| Crystal | Symmetry | System | lab value | Functional | Remark | Result |
|---|---|---|---|---|---|---|
| CrPt₉Ag₂ | #123 | - | - | r2SCAN | doubtful | G_Hill 67.46 GPa; isotropic Young's modulus in the Voigt–Reuss–Hill (VRH) scheme 184.0 GPa; stiffness matrix element C11 289.3 GPa; stiffness matrix element C12 196.8 GPa; stiffness matrix element C13 191.3 GPa; stiffness matrix element C33 290.8 GPa |
| film of ZrSi₂ on F-terminated diamond(001) | - | - | - | r2SCAN | - | areal energy density of the interface -2.46 J/m² |
| Na2SO3 | P-3 | - | - | BEEF-vdW | - | computed bandgap energy 5.06 eV |
| Ag₁₀PtAu | #69 | - | - | r2SCAN | - | min. optical phonon freq. at Γ (imag. as negative) 42.93 cm-1 |
| BaCa₂Y₆O₁₂ | #174 | electrons in the conduction band | - | r2SCAN + SOC | - | peak relaxation-time-normalized power factor at 300 K 11 ×10¹⁰ W/(m K² s); peak relaxation-time-normalized power factor at 600 K 19 ×10¹⁰ W/(m K² s); peak relaxation-time-normalized power factor at 900 K 24 ×10¹⁰ W/(m K² s) |
| CaMnIn₂Cl₆ | #148 | - | - | r2SCAN+U+rVV10 | - | in-plane electron effective mass m*_ab 1.0 m_e; effective mass of electrons along the crystallographic c axis 0.47 m_e |
| CuHgSeCl | Pbam | - | - | r2SCAN | - | average on-site force constant of Cu 70 N/m; average on-site force constant of Hg 99 N/m; average on-site force constant of Se 152 N/m; average on-site force constant of Cl 50 N/m |
| iron oxyfluoride (FeOF) | #187 | temperature: 300, grain: 50 | - | Boltzmann equation in PET-OMat, on a structure that the potential relaxed and DFT didn't | - | wave-like tunneling fraction of κ_L at 300 K from the Boltzmann transport equation with a machine learning potential 1.41 %; four-phonon scattering fraction for heat-carrying phonons at 300 K (BTE, MLIP) 10.5 %; mean free path above which phonons carry half of the heat at 300 K (Boltzmann transport, machine-learned potential) 18.3 nm; MLIP lattice thermal conductivity in the a direction at 300 K from the phonon BTE 11.48 W m-1 K-1; bb component of the lattice thermal conductivity tensor at 300 K (BTE with MLIP force constants) 11.48 W m-1 K-1; κ_L along c at 300 K (MLIP-BTE) 22.74 W m-1 K-1 |
| PbHgGa₂I₈ | #12 | - | - | r2SCAN+rVV10 | - | V_zz at the Pb nucleus 10.5 ×10²¹ V/m²; asymmetry parameter η of the Pb EFG tensor 0.09; V_zz at the Ga nucleus -2.20 ×10²¹ V/m²; asymmetry parameter η of the Ga EFG tensor 0.98; Ga NQCC (absolute value) 9.08 MHz; highest Ga NQR frequency 5.22 MHz |
| Mg₂InGa | #123 | - | - | HSE06 | doubtful | Fermi-surface average of v_F 10.57 10⁵ m/s |
| MgZn₄STe₄ | #119 | - | - | SevenNet-l3i5 (machine-learned potential) | - | formation energy -0.59 eV/atom |
| Mn₂Ge | #194 | substitutional Fe impurity at the Ge site, 1 of 12 replaced | - | PBEsol | - | substitution energy E_sub 1.01 eV |
| BiMnO₄ | #88 | - | - | r2SCAN+U | - | energy separation to the next valence band of the same spin 0.21 eV |
| titanium(III) oxychloride (TiOCl) | #59 | - | band gap = 1.8 eV (bulk) | HSE06 | - | computed direct gap E_g^dir 2.39 eV |
| indium (In) | #166 | - | In (I4/mmm): plasma energy = 10.9 eV (unrestricted Drude plus two-Lorentz fit) | r2SCAN | - | ħω_p (intraband, unscreened) 9.87 eV; smallest eigenvalue of the unscreened plasma frequency tensor 9.67 eV; position of the lowest plasmon resonance 11.10 eV; −ε′/ε″ (633 nm) 3.5; solar absorptance α_s (opaque) 8 %; daylight transmission at 10 nm thickness 15 % |
| K₄VP₂S₉ | #33 | - | - | r2SCAN+rVV10 | - | hydrostatic pressure coefficient of the energy gap -50.0 meV/GPa; computed band-gap deformation potential dE_g/d ln V 1.12 eV; d ln μ/d ln V of the magnetic moment μ 0.16; K 22.4 GPa |
| CoNiPt | #44 | - | - | r2SCAN | - | V_zz at the Co nucleus -3.25 ×10²¹ V/m²; asymmetry parameter η of the Co EFG tensor 0.06; Co NQCC (absolute value) 33.0 MHz; highest Co NQR frequency 7.08 MHz; V_zz at the Ni nucleus 2.18 ×10²¹ V/m² |
| TiNi2ZnAl4 | I4/mmm | - | - | r2SCAN | - | real relative permittivity (n² − k²) at 633 nm 4.1; imaginary part of the dielectric function at 633 nm 19 |
| silver tetrafluoroaurate (AgAuF₄) | #140 | (111)-oriented surface | - | r2SCAN | - | surface formation energy 0.36 J/m² |
| LiMgGa | #129 | - | - | r2SCAN | - | total magnetic moment per atom 0.00 μB per atom |
| Ti₂Mn₂CoRhGe₂ | #115 | - | - | r2SCAN | - | average Bader volume of Ti 9.0 Å³; average Bader volume of Mn 12.1 Å³; average Bader volume of Co 13.1 Å³; average Bader volume of Rh 16.8 Å³; average Bader volume of Ge 14.2 Å³ |
| Sr2NiBiN | P4/mmm | - | - | r2SCAN | metallic, and in good metals electrons carry most of the heat | bulk/shear modulus ratio 1.66; speed of longitudinal sound waves 4.20 km/s; transverse wave speed c_T 2.43 km/s; v_m 2.69 km/s; Debye temp. 280 K; minimum phonon thermal conductivity 0.61 W m-1 K-1 |
| MnNiZn2 | I4/mmm | - | - | r2SCAN | - | wavelength of the dip in reflectivity 490 nm; reflectivity at the dip 50 % |
| YMg₅Ni | #63 | - | - | r2SCAN | - | ε″ (interband, 3 eV) 7.6; ε″ (interband, 5 eV) 2.4 |